| compound | symmetry | system | expt. | theory | result |
|---|---|---|---|---|---|
| YMgOsH6 | F-43m | - | - | r2SCAN | theoretical band-gap energy 0.00 eV |
| PdAu₂O₄ | Cmmm, orthorhombic | - | - | r2SCAN | formation energy with respect to competing phases 42 meV per atom |
| Sc₂InN₃ | I4/mmm, tetragonal | -2.4% uniaxial strain along [001] | - | PBEsol | average transverse strain 0.659 % |
| Ca₂MgGaN₃ | Cm, monoclinic | - | - | r2SCAN | crystallographic density D_x 3.59 g/cm³; formation energy with respect to competing phases 31 meV per atom; cohesive energy per atom 4.22 eV per atom |
| Lu₃Ru₂Ge₃ | Cmcm, orthorhombic | - | - | r2SCAN | crystallographic density D_x 10.36 g/cm³; formation energy with respect to competing phases -4 meV per atom; cohesive energy per atom 5.48 eV per atom; density of states at the Fermi level 0.33 per eV per atom |
| TaSi₄C₅ | P3m1, trigonal | neutral antisite C on the Si sublattice (C_Si) (site 3 of 4), 40-atom cell | - | LDA | near-Fermi-level density of states (DOS, window half-width ≈ 0.4 eV) 0.188 states/eV per atom |
| rock-salt ZnO | Fm-3m | +3% shear strain between [110] and [001] | unstrained ZnO (P63mc): static permittivity 8.33 | PBE | ε_s 30.5 |
| hexagonal Na₃P | P6₃/mmc, hexagonal | -2% biaxial strain in the (0001) plane | unstrained Na3P (Na3As type, P63/mmc): a = 4.98, c = 8.797 Å; unstrained Na3P (P63/mmc): density 1.74 g/cm³ | PBEsol | unit-cell edge length a 4.817 Å; unit-cell edge length c 8.792 Å; crystallographic density D_x 1.879 g/cm³; average nearest-neighbor distance 2.844 Å; shortest Na–X distance (X in the first shell) 2.781 Å; longest Na bond length in the first coordination shell 3.155 Å |
| BaPtC3 | R-3m | - | - | r2SCAN | electrical resistivity at 300 K 6.4 μΩ·cm |
| LiBaI3 | Cmcm | - | - | r²SCAN+rVV10 | formation energy per atom -1.80 eV per atom |
| NaNbSe₂ | P6₃/mmc, hexagonal | - | - | the RPA on formation and cohesion (on PBE's orbitals) | formation energy in the random phase approximation -1.19 eV per atom; cohesive energy E_coh from ACFDT-RPA 4.30 eV per atom |
| NaTaMoO₆ | R3, rhombohedral | - | - | r²SCAN with independent particles and G0W0's gap, at long wavelengths | independent-particle birefringence Δn in the long-wavelength limit 0.114; zero-frequency IPA refractive index n(0) 2.21 |
| cubic BAs | F-43m | +2.4% biaxial strain in the (110) plane, other dimensions held | - | PBEsol | average nearest-neighbor distance 2.092 Å; shortest As–X distance (X in the first shell) 2.092 Å; longest As bond length in the first coordination shell 2.115 Å |
| Ag2InSn | P4/mmm | - | - | PBE | formation energy per atom 0.05 eV per atom |
| LaCu2 | P6/mmm | - | - | r2SCAN | net magnetic moment μ 0.00 μB/atom |
| KIn(SeO3)2 | P-3 | - | - | r2SCAN | crystallographic density D_x 3.90 g/cm³; formation energy with respect to competing phases 126 meV per atom; cohesive energy per atom 3.79 eV per atom |
| YBr₄O(ClO₂) | Pc, monoclinic | - | - | r²SCAN, of the electrons alone | birefringence 0.861; optical index n 2.100 |
| Ca₃Y₅P₄ | P4/mmm, tetragonal | - | - | r2SCAN | net magnetic moment μ 0.00 μB/atom |
| Mg₂Si | I4/mcm, tetragonal | - | Mg2Si (Fm-3m): volume 21.34 Å³/atom (diffraction) | PBE | V/N 19.7 A^3/atom |
| ThPtSi | I41md | - | - | r2SCAN | crystallographic density D_x 11.80 g/cm³; formation energy with respect to competing phases -59 meV per atom; cohesive energy per atom 6.69 eV per atom; density of states at the Fermi level 0.71 per eV per atom |
| B₂O₃-II | - | - | density 3.11 g/cm³ (B2O3-II) | HSE06 | theoretical direct band gap 10.89 eV; crystallographic density D_x 3.11 g/cm³ |
| antifluorite Na₂Te | - | -3% uniaxial strain along [001], other dimensions held | - | PBE | theoretical lowest direct bandgap 2.076 eV |
| ScIr₆P₄ | P6̄, hexagonal | - | - | r2SCAN | formation energy per atom -0.67 eV per atom |
| (100)-oriented Ni₃Cu surface | I4/mmm, tetragonal | 5.3 Å film | - | PET-OMat-S (machine-learned potential) | surface energy per unit area 2.25 J m⁻² |
| NaBrO₃ | P2₁3, cubic | - | density 3.339 g/cm³ | r2SCAN | crystallographic density D_x 3.38 g/cm³; formation energy with respect to competing phases 127 meV per atom; cohesive energy per atom 2.80 eV per atom |
| CdTaAsO6 | P312 | - | - | r²SCAN+rVV10 | crystallographic density D_x 7.24 g/cm³; formation energy with respect to competing phases 77 meV per atom; cohesive energy per atom 5.37 eV per atom |
| Fe2O(PO4) | P4122 | - | - | r²SCAN+U | maximum altermagnetic spin splitting 0.62 eV; average AM spin splitting 0.219 eV; energy of the lowest non-altermagnetic order relative to the lowest altermagnetic order 26.0 meV per magnetic atom |
| CaU₄O₁₃ | P1̄, triclinic | no spin | - | r2SCAN | bulk modulus K 73 GPa |
| A15 Mo₃Al | - | - | - | r2SCAN | V/N 15.1 A^3/atom |
| Cs₂As₃ | Fmmm, orthorhombic | - | - | G0W0 with spin-orbit coupling | theoretical band-gap energy 1.55 eV |
| GeNbS4 | Pm | - | - | r²SCAN, from the optical spectrum | Drude plasma frequency 2.77 eV |
| TiTaMo2 | P4mm | - | - | AM05 | lowest optical-branch frequency at the BZ center (negative for an imaginary mode) 124.6 cm^-1 |